{"compound": "EuSc₂ThO₆", "space_group": "Pmc2₁", "method": "r²SCAN", "density [g/cm³]": 7.18, "energy above competing phases [meV/atom]": 41, "cohesive energy [eV/atom]": 7.10}
{"compound": "2H-silicon carbide", "space_group": "P6₃mc", "system": "-1.5% (0001) biaxial strain", "method": "PET-OMat-S (machine-learned potential)", "lowest optical phonon at the zone centre (negative if imaginary) [cm⁻¹]": 254.4}
{"compound": "InGaSSe", "space_group": "R3m", "system": "2D sheet, 1 monolayer", "method": "SevenNet-0+D3(BJ) (machine-learned potential)", "cleavage energy [J/m²]": 0.29}
{"compound": "ScCoC₂", "space_group": "P4/nmm", "method": "phonons alone in PBEsol, at 300 K", "mean free path of electrons at 300 K [nm]": 25.5}
{"compound": "Sr₃Cu₂AuAs₃", "space_group": "Cmcm", "method": "r2SCAN+rVV10", "energy of formation [eV per atom]": -0.98}
{"compound": "Rb₂CuMnCl₆", "space_group": "C2/m", "method": "r2SCAN+U+rVV10", "remark": "the magnetic order is undecided", "largest atomic moment [μB]": 4.44, "magnetisation [T]": 0.18, "lead of parallel spins over the best other order [meV per magnetic atom]": -10}
{"compound": "MgAu", "space_group": "Fd-3m", "method": "GGA-PBE", "volume [Å³ per atom]": 18.2, "experimental value": "MgAu (Pm-3m): volume = 17.31 Å³/atom (diffraction)"}
{"compound": "wurtzite zinc sulfide", "method": "GGA-PBEsol", "lowest optical phonon at the zone centre (negative if imaginary) [cm⁻¹]": 68.74, "mean lattice thermal conductivity at 300 K [W/(m K)]": 42.08, "lattice thermal conductivity across the c axis at 300 K [W/(m K)]": 41.87, "lattice thermal conductivity along the c axis at 300 K [W/(m K)]": 42.50, "mean lattice thermal conductivity at 300 K with a single isotope of each element [W/(m K)]": 48.07, "experimental value": "ZnS (F-43m): thermal conductivity = 27 W/(m K) (300 K); ZnS (sphalerite, F-43m): thermal conductivity = 26.6 W/(m K); ZnS (wurtzite, P63mc): thermal conductivity = 27 W/(m K) (in the basal plane)"}
{"compound": "C15 LuIr₂", "method": "r²SCAN", "share of sunlight that a flat surface absorbs [%]": 34, "plasmonic quality −ε1/ε2 at 633 nm": 0.05, "reflectance at 633 nm [%]": 65, "transmittance of daylight through a film 10 nm thick [%]": 12, "contrast of the reflectance between polarisations at 633 nm [points]": 0, "ratio of the second-greatest to the greatest of the three principal plasma energies": 1}
{"compound": "vacancy-ordered double perovskite Rb₂HfBr₆", "space_group": "Fm-3m", "method": "r2SCAN+rVV10", "mean electron mass [electron masses]": 1.64}
{"compound": "L12 LaPd3", "space_group": "Pm-3m", "method": "optB88-vdW", "volume [Å³ per atom]": 19.2, "experimental value": "volume = 18.98 Å³/atom (diffraction)"}
{"compound": "RbPdCrF₆", "space_group": "F-43m", "method": "r2SCAN+U fit to orders, Monte Carlo", "Curie temperature by the fit to orders [K]": 154}